{"compound": "LiMnWCl6", "space_group": "P312", "method": "r2SCAN+U", "atomic volume [Å³/atom]": 22}
{"compound": "Be(OH)2", "space_group": "I-43m", "lab value": "Be(OH)2 (P212121): volume 7.36 Å³/atom (5 K, diffraction)", "method": "r2SCAN+rVV10", "atomic volume [Å³/atom]": 10}
{"compound": "Li4Zn3Ge", "space_group": "P-4m2", "method": "GGA-PBEsol", "atomic volume [Å³/atom]": 14}
{"compound": "delafossite silver indium oxide", "space_group": "R-3m", "lab value": "volume 14.63 Å³/atom (diffraction)", "method": "PET-OMat-S (machine-learned potential)", "atomic volume [Å³/atom]": 15}
{"compound": "ScMo7", "space_group": "Im-3m", "method": "GGA-PBEsol", "atomic volume [Å³/atom]": 16}
{"compound": "AgAl", "space_group": "P2_13", "lab value": "AgAl (R-3m): volume 17.18 Å³/atom (diffraction)", "method": "r²SCAN", "atomic volume [Å³/atom]": 17}
{"compound": "TbBiTe3", "space_group": "R3m", "method": "r2SCAN+rVV10", "atomic volume [Å³/atom]": 35}
{"compound": "SrGe2S2", "space_group": "P-3m1", "method": "r²SCAN", "atomic volume [Å³/atom]": 27}
{"compound": "orthorhombic stannous selenide", "space_group": "Pnma", "lab value": "SnSe (Fm-3m): volume 27.27 Å³/atom (diffraction)", "method": "vdW-DF-cx", "atomic volume [Å³/atom]": 26}
{"compound": "zinc indium telluride (ZnIn2Te4)", "space_group": "I-42m", "method": "r²SCAN", "atomic volume [Å³/atom]": 34}
{"compound": "tellurium pentoxide (Te2O5)", "space_group": "P2_1", "lab value": "volume 13.85 Å³/atom (diffraction)", "method": "r²SCAN", "atomic volume [Å³/atom]": 14}
{"compound": "Ba2ZnTeO6", "space_group": "R-3m", "method": "r²SCAN", "atomic volume [Å³/atom]": 14}